At the DFT-r2SCAN level, CaPd2Bi2 in P2_1/m shows a 4d orbital population per Pd atom (occupied states) of 9.4, a palladium 4d band centre (filled states only, Fermi level at zero) of -3.10 eV, a 6s orbital population per Bi atom (occupied states) of 1.8, a bismuth 6s band centre (filled states only, Fermi level at zero) of -11.18 eV, a 6p orbital population per Bi atom (occupied states) of 3.5 and a bismuth 6p band centre (filled states only, Fermi level at zero) of -3.04 eV.
At the DFT-r2SCAN level, La2AgAl6Si4 in R-3m shows an ε_2^inter(0.5 eV) of 18, an ε_2^inter(0.75 eV) of 25, an ε_2^inter(1 eV) of 19, an ε_2^inter(1.25 eV) of 14, an ε_2^inter(1.5 eV) of 14 and an ε_2^inter(2 eV) of 18.
At the r2SCAN+U level, Cs2KU2Si4O14 in P2/m shows an E_hull of 0.0 meV per atom and a density of 4.86 g/cm3.
At the DFT-r2SCAN level, a (112)-oriented surface of Cu2BeSnS4 in I-42m (remark: may be polar) shows a γ_surf of 0.51 J/m2.
According to DFT-r2SCAN, Ta10MoW in P-1 has a volume per atom of 17.6 Å^3/atom.
According to DFT-r2SCAN, Rb3Sc(BO3)2 in P-3m1 has a calculated smallest direct gap of 3.18 eV.
According to DFT-r2SCAN, HfCoNi2 in P4/mmm has an elastic tensor component C11 of 281 GPa, an elastic tensor component C12 of 150 GPa, an elastic tensor component C13 of 143 GPa, an elastic tensor component C33 of 306 GPa, an elastic tensor component C44 of 128 GPa and an elastic tensor component C66 of 134 GPa.
According to r2SCAN+rVV10 with HSE06 band edges, Pnma La2TiO5(100) on P4/nmm SnO(001) has a ΔE_v (La2TiO5 relative to SnO) of -3.00 eV and a ΔE_c (La2TiO5 relative to SnO) of 1.85 eV.
At the PBEsol+DMFT level, IrCo3 in Imm2 (+0.8% biaxial strain in the (001) plane) shows a maximum long-time d-shell magnetic moment in the paramagnetic phase of 0.661 μ_B, a highest instantaneous on-site magnetic moment of the d electrons of 1.607 μ_B and a quasiparticle mass renormalization of 1.968.
In experiments on unstrained Ag3AsO4 (P-43n), the volume is 14.31 Å³/atom (diffraction). According to DFT-r2SCAN, Ag3AsO4 (silver(I) arsenate) in R3c (+0.5% [11-20] uniaxial strain) has a volume per atom of 14.5 Å^3/atom.
At the MS-PBEl level, neutral antisite Pt on the Pd sublattice in PtPdAgGa in P4mm (32-atom cell, chemical potentials of the pure elements) (remark: doubtful: it includes the strain energy of another functional's geometry) shows a formation enthalpy of 0.12 eV.
According to r2SCAN+rVV10, BaIn2ThTe4 in P2/m has an absolute value of eQV_zz/h at the thorium nucleus of 1134 MHz and a highest zero-field quadrupole resonance frequency of the Th nuclei of 324 MHz.
At the r2SCAN+rVV10 level, CuMnIn2Se4 in I-42m shows a worst-axis resistivity scaling figure of merit ρ_0 × λ of 39.5 ×10⁻¹⁶ Ω m² and a transport spin polarisation of -1 %.
At the DFT-r2SCAN level, V5Cu in Cmmm shows a DOS(E_F) of 0.91 per eV per atom.
According to DFT-HSE06, Fe3TiSb2(PO4)6 in P1 has a size of the largest magnetic moment inside any iron atomic sphere of 4.01 μ_B and a size of the largest magnetic moment inside any oxygen atomic sphere of 0.11 μ_B.
According to DFT-r2SCAN, Hf2NbAg in P4/mmm has an E_form of 0.01 eV atom⁻¹.